First-principles data

| Formula | Symmetry | expt. | Functional | Remark | dν/dP of the highest-wavenumber mode [cm-1/GPa] | Grüneisen parameter of the highest-frequency mode | Minimum mode Grüneisen parameter γ_min (ω ≥ 50 cm-1) | Bulk modulus (K) [GPa] |
|---|---|---|---|---|---|---|---|---|
| B20 nickel monosilicide | P2_13 | bulk modulus 161 GPa (powder, diamond anvil cell XRD at room temperature) | r2SCAN | - | 3.7 | 1.95 | 1.7 | 203 |
| CdGeAsP | I2_12_12_1 | - | r2SCAN | - | 8.4 | 1.59 | -1.7 | 67 |
| LaRu2Si2 | I4/mmm | - | r2SCAN | - | 2.6 | 0.79 | 0.77 | 119 |
| Y2Cr2C3 | C2/m | - | r2SCAN | - | 8.2 | 1.94 | 0.58 | 154 |
| pyrite-type palladium diarsenide | - | - | r2SCAN | - | 2.7 | 1.23 | 0.8 | 122 |
| ordered Hf0.25Zr0.75O2 | P1 | - | r2SCAN | - | 3.2 | 0.92 | 0.7 | 209 |
| L12 TiRh3 | - | - | r2SCAN | - | 2.4 | 2.80 | 2.2 | 252 |
| orthorhombic molybdenum digermanide | - | - | r2SCAN | - | 3.0 | 1.71 | 0.9 | 171 |
| Mn | P4132 | Mn (I-43m): bulk modulus 124 GPa (compressibility) | r2SCAN | In frozen waves, with the same functional and other k-points, the mode nearest to the one at 271 cm⁻¹ lies at 258, so that frequency is doubtful | 4.7 | 1.17 | 0.9 | 68 |
| BiAl2S4 | P4/nnc | - | r2SCAN | - | 7.2 | 0.32 | -0.2 | 24 |
| B2 PrCd | - | - | r2SCAN | - | 4.3 | 2.10 | 2.1 | 50 |
| Sr2As | I4/mmm | - | r²SCAN+rVV10 | - | 5.2 | 1.10 | 0.3 | 33 |